PET-MAD-S 1.6+D3(BJ) (machine-learned potential) predicts that CuAu-ordered CuInS2 [P-4m2] has an elastic tensor component C44 of 32.58 GPa, a Hill-averaged Poisson ratio of 0.360, an aggregate compressional wave velocity VP of 4.664 km s⁻¹, a speed of sound (shear waves, polycrystal) of 2.180 km s⁻¹ and a Debye temperature derived from elastic moduli of 265.5 K. Measurements on CuInS2 (I-42d) find a Debye temperature of 273 K (calorimetric, low-temperature heat capacity).

HSE06+SOC predicts that hexagonal Ge2Sb2Te5 [P-3m1] has an intrinsic Saa(300 K) of 129 μV/K and a thermopower S (undoped, c direction, 600 K) of 298 μV/K.

GW (G0W0 from r2SCAN) predicts that Zn2OS [I-42d] has a calculated minimum direct band gap of 2.85 eV, a quasiparticle renormalization factor Z at the VBM of 0.77, a spectral weight of the quasiparticle peak at the CBM of 0.82, a bandgap calculated with spin–orbit coupling (SOC) of 2.85 eV and a calculated smallest same-k valence-to-conduction gap with SOC of 2.85 eV. When ZnO0.5S0.5 (alloy) is measured, the band gap is 2.6 eV (films by pulsed laser deposition and ALD).

PBEsol+SOC predicts that the point defect Mn(Sn) in stannite-type SnHgCu2Te4 (1 in every 4 substituted) (remark: doubtful: the moment doesn't fit the electron count, so bands are partly filled on this k-mesh) has a total spin moment per cell of 3.699 μB, a largest atomic spin magnetic moment of 3.925 μB and a largest magnitude of the atomic orbital moment μL of 0.044 μB.

r2SCAN with HSE06 band edges gives the point defect Si(N) in Hf2ON2 [P1] (site at 0.98 0.2 0.92, multiplicity 1, Wyckoff letter a) (remark: further charges may be stable) a 300 K emission peak width (FWHM) for capture of a VBM hole by the -1 charge state of 0.53 eV.

DFT (PBEsol) gives SnTiPb2O6 [Fm-3m] (remark: without LO-TO splitting) a highest Γ-point phonon frequency of 798 cm⁻¹.

r2SCAN meta-GGA gives Pd12Ca2Si7 [P-3] a mean atoms-in-molecules (AIM) charge on Ca of 1.40 e, a mean atoms-in-molecules (AIM) charge on Pd of -0.55 e and a mean atoms-in-molecules (AIM) charge on Si of 0.54 e.

r2SCAN meta-GGA predicts that the (001) surface plane of Ga2V6C [I4/mmm] (terminated by V4C over V) has an electron work function of 4.34 eV.

HSE06 hybrid DFT predicts that Y2Ba3O6 [Cmce] has a calculated minimum direct band gap of 4.29 eV.

r2SCAN meta-GGA predicts that the (01-12) surface plane of boron subarsenide (B6As) (terminated by 3 B over As, from the bulk band edges) has a valence band maximum below the vacuum level of 6.23 eV.

r2SCAN meta-GGA predicts that La12Ge6C [R-3] has a net magnetic moment μ of 0.00 μB per atom.

r2SCAN meta-GGA predicts that CdSeO3 [Pnma] has a minimum selenium–oxygen bond distance d_min of 1.71 Å and a minimum cadmium–oxygen bond distance d_min of 2.28 Å.